First-principles data

formula	symmetry	case	method	mean atomic volume [Å^3/atom]	experimental value
Sr6Al2O	Fm-3m	-	WC	32.0	-
Mg3AuCu2	P-3m1	-	r2SCAN	16.0	-
molybdenum ruthenium silicide (MoRu5Si4)	No. 123	-	SevenNet-0 (machine-learned potential)	13.2	-
Ca2 F3 H3 O3 Zn1	No. 8	-	r2SCAN	12.4	-
Tm4B3C4	P-1	-	r2SCAN	12.9	-
NaNpS2	R-3m	-	r2SCAN	24.2	-
Ni0.25Mn0.75TiO3	No. 148	random solid solution	r²SCAN+U	10.7	-
Al5 As2 P2 Sb1	No. 119	-	LDA	22.4	-
As2 In4 P1 Sb1	No. 111	-	LDA	28.0	-
zinc tantalum oxide (Zn2Ta2O7)	No. 2	-	r2SCAN	12.5	-
RbMgSb	P4/nmm	-	LDA	31.5	-
Ag2 S2 Sn1 Te1	No. 44	-	PET-OMat-S (machine-learned potential)	27.9	-
TlBi25O39	P1	-	r²SCAN+rVV10	16.3	-
Sr-Ca-La-Pt compound SrCaLa2Pt8	No. 12	-	PBEsol	22.2	-
Br2 P1 Sb1 Sr4	No. 11	-	PBEsol	33.4	-
Sr-Ag-Bi compound SrAgBi2	No. 139	-	r²SCAN+rVV10	28.9	-
Al-Zn-Ga compound Al4ZnGa	No. 123	-	rev-vdW-DF2	16.4	-
calcium magnesium nickel phosphide (Ca2MgNi4P3)	No. 115	-	r2SCAN	14.8	-
cesium potassium sodium chloride (CsKNaCl3)	No. 11	-	r²SCAN+rVV10	31.0	-
Sc2TcNi	P4/mmm	-	r2SCAN	16.3	-
calcium oxide (CaO)	No. 194	-	r2SCAN	13.7	CaO (Fm-3m): volume 13.92 Å³/atom (300 K, diffraction)
TaNb	R-3m	-	HSE06	18.4	-
Zr-Co-Ir-In compound Zr2CoIr3In2	No. 21	biaxial ε∥ = +1%, (010) plane	r²SCAN+rVV10	16.7	-
Hf-Ti-Os-Al compound HfTi2Os3Al6	No. 44	-	AM05	14.6	-
rutile tin dioxide	No. 136	at a pressure of 10 GPa	PBEsol	11.6	SnO2 (P42/mnm) at ambient pressure: volume 11.97 Å³/atom (diffraction)
Cu2TlAlSe4	Ama2	-	PBEsol	23.3	-
barium gold tin selenide (BaAu2SnSe4)	No. 20	-	r²SCAN+rVV10	28.1	-
sodium aluminum tin oxide (NaAlSn2O6)	No. 146	-	SevenNet-0 (machine-learned potential)	11.6	-
double perovskite Ba2ScNbO6	-	-	PBEsol	13.7	-
Cd1 Ga4 Sb4 Se1	No. 160	biaxial ε∥ = -1.6%, (0001) plane	N12	27.9	-
cobalt aluminum silicide (CoAlSi)	No. 216	-	r2SCAN	13.5	-
F11 O1 V4	No. 5	-	r²SCAN+U	12.3	-